Computed values

- monoclinic Ti3Ni2Rh (space group P2/m): r2SCAN wavelength (dip in reflectance) 530 nm, reflectance (dip in reflectance) 45 %
- LaPt (space group Pnma): r2SCAN unscreened plasma energy of free electrons 3.69 eV, least unscreened plasma energy over polarisations 3.09 eV, lowest plasmon 11.62 eV, sunlight absorbed by an opaque piece 47 %, daylight through a 10 nm film 28 %, width of hyperbolic range 0.00 eV
- LiSrNp2O8 (space group C2/m): r2SCAN volume 14.8 Å³/atom
- ZnGa2O4(111)/SiC(111)B (F-43m) stack, lattice match 3: r²SCAN+rVV10 work of separation 3.38 J/m², shortest distance across 1.65 Å, interface dipole -2.84 eV
- BiFePtO6 (space group P-31c), at 600 K: r²SCAN+U frequency below which heat is carried (50%) 62 cm-1, frequency below which heat is carried (90%) 131 cm-1
- tetragonal NbTe4 (niobium tetratelluride) (space group P4/mcc): HSE06 with spin–orbit coupling undoped Seebeck coefficient (300 K) -7 μV/K, undoped Seebeck coefficient (600 K) -11 μV/K, undoped Seebeck coefficient (900 K) -15 μV/K
- Ti3Sn (space group Pm-3m): vdW-DF-C09 volume 17.6 Å³/atom
- tetragonal InSbS2 (space group P4/mmm): MACE-MPA-0 (machine-learned potential) lowest optical phonon at the zone centre (negative if imaginary) -138.7 cm⁻¹
- In4SbPBi2 (space group I-4): mBJ theoretical band gap 0.00 eV
- rhombohedral Sm6WO12 (space group R-3): HSE06 density 7.72 g/cm³, energy above competing phases -10 meV/atom
- Sc5PtAu2 (space group Pbam): r2SCAN interband ε2 (3 eV) 10, interband ε2 (5 eV) 7.9
- trigonal CsLiTeCl6 (space group P312), at 2 GPa: r2SCAN lowest optical phonon at the zone centre (negative if imaginary) 35.97 cm⁻¹, mean electronic relative permittivity 3.134, long-wavelength refractive index (mean over directions) 1.770, birefringence (extraordinary less ordinary index) -0.110
- tetragonal BaPt2S3 (space group P41212): r2SCAN nearest neighbours (Pt–S) 2.32 Å, nearest neighbours (Ba–S) 3.08 Å
- SrSbAs (space group Cm): r²SCAN+rVV10 theoretical band gap with spin-orbit coupling 0.00 eV
- orthorhombic LiHgPu2O8 (space group Cmmm): r2SCAN mean electron mass 0.60 m_e
- double perovskite yttrium nickel manganite: r²SCAN+U Curie temperature 117 K, mean field temperature 170 K, Curie Weiss temperature 161 K, magnon bandwidth 76 meV, spin wave stiffness 71 meV Å², exchange stiffness 1.3 pJ/m; vs lab value: Curie temperature 81 K (from the magnetisation's slope with temperature, on a polycrystal), Curie-Weiss temperature 84 K (by magnetic susceptibility, on a polycrystal)
- Y2Ir2O7 (space group Fd-3m), P substituting for O (next to 2 Ir), 1 in 28: MACE-MPA-0 (machine-learned potential) (remark: doubtful) substitution energy 3.88 eV
- orthorhombic SrNa2SiTe4 (space group I222): PBEsol hole mass (harmonic mean over directions) 0.681 m_e
- rhombohedral BaRhZn2 (space group R-3m): r2SCAN colour CIELAB (L*) 79, colour CIELAB (a*) 3, colour CIELAB (b*) -3, colour CIELAB (C*) 4
- monoclinic Y2BeAlBO7 (space group P21): r²SCAN shifted to the HSE06 gap refractive index at 589 nm (at 3° from a) 1.79, refractive index at 589 nm (along b) 1.81, refractive index at 589 nm (nearly perpendicular to the ab plane) 1.82
- CrB-type LuGa: r2SCAN plasma frequency 3.79 eV, rms Fermi velocity 4.76 ×10⁵ m/s, resistivity times mean free path 17.2 ×10⁻¹⁶ Ω m², lowest plasma frequency 3.15 eV, highest plasma frequency 4.29 eV, resistivity times mean free path along best axis 13.4 ×10⁻¹⁶ Ω m²
- anti-K2NiF4-type Ca4As2O, electron carriers: HSE06 with spin–orbit coupling Seebeck coefficient at 600 K (doping 1e+18 per cm³) -452 μV/K, Seebeck coefficient at 600 K (doping 1e+19 per cm³) -258 μV/K, Seebeck coefficient at 600 K (doping 1e+20 per cm³) -99 μV/K
- monoclinic Cd2P3I (space group C2/c), at 300 K: r2SCAN lattice thermal conductivity within one 100 nm grain (a) 1.4 W/(m K), lattice thermal conductivity within one 100 nm grain (b) 1.4 W/(m K), lattice thermal conductivity within one 100 nm grain (c) 1.7 W/(m K)
- OsGa2 (space group Fddd): r2SCAN volume 14.1 Å³/atom
- monoclinic Cs2NiRhS4 (space group P2/m), 3 + 3 superlattice: r2SCAN energy of formation -0.76 eV/atom
- orthorhombic NpO2Cl2 (space group Pnma): r²SCAN+U mean Bader charge (Np) 2.80 e, mean Bader charge (O) -0.84 e, mean Bader charge (Cl) -0.56 e
- monoclinic C12H24CaCl2N6O7 (space group C2), free holes: r²SCAN with spin–orbit coupling Seebeck coefficient at 600 K (doping 1e+18 per cm³) 752 μV/K, Seebeck coefficient at 600 K (doping 1e+19 per cm³) 554 μV/K, Seebeck coefficient at 600 K (doping 1e+20 per cm³) 354 μV/K, Seebeck coefficient at 600 K (doping 1e+21 per cm³) 145 μV/K
- triclinic Mg2V4O9 (space group P-1): r²SCAN+U largest atomic moment 1.44 μB, magnetisation 0.47 T, lead of parallel spins over the best other order 7 meV per magnetic atom
- monoclinic Rb5Au4 (space group P21/c): r2SCAN states at the Fermi level 0.50 per eV per atom
- rhombohedral La2Pt6PdB (space group R-3m): PBEsol density of states within about 0.4 eV of the Fermi level 0.532 states/eV per atom
- trigonal Sr3Fe2TeO9 (space group P-3c1): r²SCAN+U sizes of spin moments (with spin-orbit coupling, Fe) 3.84 μB
- hexagonal MnTa4S8 (space group P63/mmc), (0001)-oriented surface: r2SCAN work function 4.27 eV